## HfMnSi (Pnma)
r²SCAN with spin-orbit coupling, self-consistent results
K (self-consistent r2SCAN+SOC): 1.47 MJ/m³
E_MCA per magnetic atom (self-consistent r2SCAN+SOC): 0.429 meV

## Ruddlesden-Popper Ba3S7Zr2 (I4/mmm)
DD-r²SCANH with spin-orbit coupling results
calculated bandgap: 1.54 eV
experiment: Ba3S7Zr2 (P42/mnm): band gap 1.28 eV (single crystal, 295 K, photoluminescence peak)

## Al2BN3 (P-3m1)
PET-MAD-S 1.6 (machine-learned potential) results
cell volume per atom: 7.3 Å3/atom

## Bi3Cl2NaO4 (Amm2)
r²SCAN+rVV10 results
magnetic moment per atom: 0.00 μ_B/atom

## TiVCl6 (R-3)
PBE results
cell volume per atom: 22.6 Å3/atom

## BaAg2Sb4 (Fddd)
r2SCAN results
formation enthalpy: -0.32 eV per atom

## OsBe2 (Fd-3m)
r2SCAN results
formation enthalpy: -0.29 eV per atom

## SZn (C2/m)
r2SCAN results
cell volume per atom: 20.0 Å3/atom
experiment: SZn (16-layer polytype, P63mc): volume 19.78 Å³/atom (diffraction)